According to r2SCAN+rVV10, VN(100)/BaZrO3(100), fit 4 has a shortest nearest-neighbor distance across the interface of 2.19 Å and a potential step due to the interface dipole of 0.464 eV.

According to MS2, a two-dimensional (2D) nanosheet of LiO2Cl has a calculated width of the largest electronic gap close to EF of 4.285 eV and a calculated HOMO-LUMO energy gap ΔEHL of 4.285 eV.

According to vdW-DF-cx, YFeSi (P4/nmm) has a formation energy per atom of -0.69 eV atom⁻¹.

At the DFT-r2SCAN level, Y2BiPuO8 (#65) shows a closest Pu–O contact distance of 2.00 Å, a closest Y–O contact distance of 2.17 Å and a closest Bi–O contact distance of 2.23 Å.

At the r2SCAN+rVV10 shifted to the HSE06 gap level, K2BiPuSe4 (#10) shows a long-wavelength refractive index of 2.49, a high-frequency relative permittivity of 6.20, a n(589 nm) of 2.71, a static electronic birefringence of 0.251, a birefringence at 589 nm of 0.438 and a direct absorption edge (α = 1 μm⁻¹) of 2.29 eV.

At the PBE0 level, zinc-site lithium adjacent to zinc-site magnesium in InGaZnO4 (#10) (ordered arrangement of the alloy atoms) shows a binding energy Eb ((Li_{Zn}-Mg_{Zn})^{+} from Li_{Zn}^{+} + Mg_{Zn}^{0}, > 0 is attractive) of 0.12 eV, a binding energy Eb ((Li_{Zn}-Mg_{Zn})^{0} from Li_{Zn}^{0} + Mg_{Zn}^{0}, > 0 is attractive) of 0.02 eV and a binding energy Eb ((Li_{Zn}-Mg_{Zn})^{-} from Li_{Zn}^{-} + Mg_{Zn}^{0}, > 0 is attractive) of 0.03 eV.

At the r2SCAN+rVV10 level, C20H8F6O6 (#2) shows a formation energy relative to the convex hull of 408 meV/atom, a cohesive energy Ec of 5.33 eV atom⁻¹ and a density of 1.77 g cm⁻³.

According to r2SCAN+SOC, conduction electrons in YAsS (#62) (remark: The undoped crystal's own electrons and holes change the coefficient by 10 μV/K or more up to 10¹⁹ per cm³ at 300 K, up to 10²⁰ at 600 K and up to 10²⁰ at 900 K, and the second set's often at heavier doping and lower temperature too. Those values hang on the gap, and on giving electrons and holes the same relaxation time. r2SCAN usually makes a gap too narrow) has a S (300 K, doping 1e+18 cm⁻³) of -111 uV/K, a S (300 K, doping 1e+19 cm⁻³) of -235 uV/K, a S (300 K, doping 1e+20 cm⁻³) of -116 uV/K and a S (300 K, doping 1e+21 cm⁻³) of -21 uV/K.

According to DFT-r2SCAN, WPd2 (#71) has a modulus of rigidity of 115 GPa and a modulus of elasticity of 301 GPa.

According to DFT-HSE06, vanadium-site molybdenum in GaVO4 (#63) (remark: further charges may be stable) has a trap level Et − Ev (+/0) of 3.85 eV and a trap depth Ec − Et (+/0) of 0.91 eV.

At the r2SCAN+rVV10 level, Cs2Zn3S4 (#72) shows a modulus of the sulfur nuclear quadrupole coupling e²Qq/h of 6.43 MHz and a highest ν_NQR(S) of 3.46 MHz.

According to r2SCAN with HSE06 band edges, lanthanum-site magnesium in BaLa2PdO5 (#127) (remark: further charges may be stable) has a number of unpaired electrons in the 0 charge state of 1 and a number of unpaired electrons in the -1 charge state of 0.00.

According to DFT-r2SCAN, MgNbRuAl (F-43m) has a r2SCAN gap without SOC of 0.51 eV.

According to r2SCAN+rVV10 with HSE06 band edges, calcium-site thulium in CaAl2Te4 (#125) (remark: further charges may be stable; 4f levels left out) has a trap level Et − Ev (+/0) of 1.95 eV and a trap depth Ec − Et (+/0) of 0.03 eV.

At the DFT-HSE06 level, the (10-12) MnPdTeO6 surface (#163) (terminated by 2 O over 2 O and PdTe, from the bulk band edges) shows a surface ionization energy of 7.55 eV.

According to DFT-HSE06, Ta2NiS5 (Cmcm) has a calculated band gap of 0.43 eV. Experiment gives it a band gap of 0.3 eV (single crystal, 15 K, electronic Raman scattering).

At the r2SCAN+rVV10 level, La4RuCl5 (#12) shows a reflectivity for light of wavelength 450 nm of 29 %, a reflectivity for light of wavelength 550 nm of 23 %, a reflectivity for light of wavelength 633 nm of 23 % and a reflectivity for light of wavelength 650 nm of 23 %.

At the r2SCAN+rVV10 level, Pb2Te3 (C2/c) shows a phonon cutoff frequency of 165 cm^-1, a phonon band center of 71 cm^-1, a Debye temperature from the first moment of the phonon density of states of 137 K, a widest phononic band gap of 42 cm^-1, an E_ZPE of 13.2 meV/atom and a constant-volume specific heat capacity at 298 K of 0.155 J g⁻¹ K⁻¹.

According to DFT-r2SCAN, zinc-site silver in Mg2CdZnO4 (#115) (1/8 substitution) has a ΔE_sub of 4.13 eV.

According to DFT-r2SCAN, Cs4ZnGe2O7 (P-1) has a hole mass along an axis tilted 5° from [011] of 3.7 m0 and a hole effective mass at 6° from the normal to the bc plane of 32 m0.

At the r2SCAN+rVV10 level, Ca2SeAt2 (#166) shows a calculated band gap of 2.73 eV.

According to DFT-HSE06, NaCu2RuCl8 (P-1) has a calculated minimum direct band gap of 0.79 eV.

According to DFT-r2SCAN, PrPd3S4 (#223) has a volume per atom of 19.2 Å³ per atom.

At the DFT-r2SCAN level, B on C's site next to P on C's site in 4H-SiC (P63mc) shows a trap level Et − Ev (+/0) of 0.13 eV.